crystal & space group & method & remark & result & measured \\
\hline
tetragonal KLiSe & #129 & DFT-PBEsol & - & S(298.15 K) 101.91 J/(mol K) & - \\
tetragonal Sr$_{2}$Ni$_{4}$Ga$_{3}$Ge & #115 & DFT (r2SCAN) & - & energy above the hull (EAH) 81 meV atom⁻¹; E$_{coh}$ 3.86 eV atom⁻¹; DOS at E$_{F}$ 0.58 per eV per atom; bare electronic specific heat coefficient γ 13.6 mJ/(mol K²); calculated density 6.56 g cm⁻³ & - \\
monoclinic K$_{2}$Cr$_{2}$O$_{7}$ & #15 & DFT (r2SCAN) & - & isochoric molar heat capacity at 50 K 66 J/(mol K); isochoric molar heat capacity at 100 K 120 J/(mol K); isochoric molar heat capacity at 200 K 175 J/(mol K); isochoric molar heat capacity at 298 K 205 J/(mol K); isochoric molar heat capacity at 600 K 248 J/(mol K); isochoric molar heat capacity at 1000 K 263 J/(mol K) & K2Cr2O7 (α, P-1): heat capacity 219.7 J/(mol K) (298 K) \\
rhombohedral Ca$_{2}$ZrSnO$_{6}$ & #146 & DFT (r2SCAN) & - & isochoric molar heat capacity at 50 K 24 J/(mol K); isochoric molar heat capacity at 100 K 80 J/(mol K); isochoric molar heat capacity at 200 K 160 J/(mol K); isochoric molar heat capacity at 298 K 197 J/(mol K); isochoric molar heat capacity at 600 K 234 J/(mol K); isochoric molar heat capacity at 1000 K 243 J/(mol K) & - \\
rhombohedral La$_{2}$CF & #160 & DFT (r2SCAN) & - & energy above the hull (EAH) 69 meV atom⁻¹; E$_{coh}$ 5.70 eV atom⁻¹; DOS at E$_{F}$ 0.46 per eV per atom; bare electronic specific heat coefficient γ 4.36 mJ/(mol K²); calculated density 6.44 g cm⁻³ & - \\
orthorhombic Be$_{2}$B$_{2}$O$_{5}$ & #33 & r2SCAN, harmonic, at constant volume & - & harmonic heat capacity C$_{V}$ at 298 K (r2SCAN) 104.4 J/(mol K) & - \\
monoclinic LaVO$_{4}$ & - & DFT (r2SCAN) & - & vibrational contribution to the entropy at 50 K 10.2 J/(mol K); vibrational contribution to the entropy at 100 K 36.6 J/(mol K); vibrational contribution to the entropy at 200 K 88.2 J/(mol K); vibrational contribution to the entropy at 298 K 129.6 J/(mol K); vibrational contribution to the entropy at 600 K 217.8 J/(mol K); vibrational contribution to the entropy at 1000 K 289.8 J/(mol K) & - \\
orthorhombic Th$_{4}$PdPt$_{3}$ & #25 & DFT (r2SCAN) & - & energy above the hull (EAH) 0.0 meV atom⁻¹; E$_{coh}$ 6.79 eV atom⁻¹; DOS at E$_{F}$ 0.61 per eV per atom; bare electronic specific heat coefficient γ 11.44 mJ/(mol K²); calculated density 13.63 g cm⁻³; formation energy E$_{f}$ calculated with spin–orbit coupling (SOC) -1.183 eV atom⁻¹ & - \\
amorphous Al63Zr27Hf10 oxide & - & r2SCAN+rVV10 & a learned potential made the glass & vibrational entropy at 300 K 1.85 k_B per atom; zero-point vibrational energy 81.9 meV atom⁻¹ & - \\
orthorhombic Mn$_{2}$IrAl$_{2}$B$_{2}$ & #65 & PBEsol+DMFT & - & Sommerfeld coefficient γ 26.901 mJ/(mol K²) & - \\
hexagonal Pd$_{3}$Cd & #194 & PBEsol+DMFT & - & Sommerfeld coefficient γ 2.420 mJ/(mol K²) & - \\
monoclinic Na$_{2}$Ti$_{6}$O$_{13}$ & #12 & DFT (r2SCAN) & - & isochoric molar heat capacity at 50 K 59 J/(mol K); isochoric molar heat capacity at 100 K 160 J/(mol K); isochoric molar heat capacity at 200 K 313 J/(mol K); isochoric molar heat capacity at 298 K 395 J/(mol K); isochoric molar heat capacity at 600 K 483 J/(mol K); isochoric molar heat capacity at 1000 K 508 J/(mol K) & heat capacity 397.3 J/(mol K) (powder, 298.15 K, Stuve's low-temperature calorimetry merged with drop calorimetry) \\
FeNbB glass (atomic ratio Fe:Nb:B = 69:18:13) & - & DFT (r2SCAN) & a learned potential made the glass & vibrational entropy at 300 K 3.32 k_B per atom; zero-point vibrational energy 43.0 meV atom⁻¹ & - \\
trigonal BaCo$_{4}$Pt$_{2}$ & #147 & PET-OMat, harmonic, at constant volume, on a structure that the potential relaxed and DFT didn't & - & MLIP harmonic C$_{V}$(298 K) 165.9 J/(mol K) & - \\
rhombohedral Fe$_{12}$GaSi$_{3}$ & #166 & DFT (r2SCAN) & - & energy above the hull (EAH) 33 meV atom⁻¹; E$_{coh}$ 4.71 eV atom⁻¹; DOS at E$_{F}$ 0.71 per eV per atom; bare electronic specific heat coefficient γ 26.9 mJ/(mol K²); calculated density 7.52 g cm⁻³ & - \\
rhombohedral Sr$_{3}$MgPtO$_{6}$ & #167 & DFT (r2SCAN) & - & isochoric molar heat capacity at 50 K 36 J/(mol K); isochoric molar heat capacity at 100 K 103 J/(mol K); isochoric molar heat capacity at 200 K 186 J/(mol K); isochoric molar heat capacity at 298 K 224 J/(mol K); isochoric molar heat capacity at 600 K 260 J/(mol K); isochoric molar heat capacity at 1000 K 268 J/(mol K) & - \\